Computed values

[HSE06] elemental sulfur in Pm-3m: volume per atom = 16.5 Å^3/atom [experiment: S (Fddd): volume = 25.52 Å³/atom (diffraction)]
[r2SCAN] La2PdPt2 in Immm: volume per atom = 23.1 Å^3/atom
[r2SCAN] LaNiIr2 in R-3m: volume per atom = 17.3 Å^3/atom
[SOGGA11] BaScZn4 in Pmmm: volume per atom = 23.7 Å^3/atom
[N12] CsYRuH6 in F-43m: volume per atom = 12.4 Å^3/atom
[BLYP] KV2O4(IO3)3 in Ima2: volume per atom = 17.5 Å^3/atom [experiment: volume = 15.30 Å³/atom (293 K, diffraction)]
[Stillinger-Weber (force field)] Hg3Se2Te in Imm2: volume per atom = 29.9 Å^3/atom
[r2SCAN] Rb5(HF2)F4·2H2O in Pccn: volume per atom = 15.6 Å^3/atom
[r2SCAN+U] CuAtO3(OH) in Pnma: volume per atom = 11.9 Å^3/atom
[PET-MAD-S 1.6 (machine-learned potential)] Ga2STe2 in Imm2, under 6 GPa: volume per atom = 24.9 Å^3/atom
[MS-PBEl] Ag4Sb in C2/m: volume per atom = 18.7 Å^3/atom
[r2SCAN] PuWC2 in Pnma: volume per atom = 13.1 Å^3/atom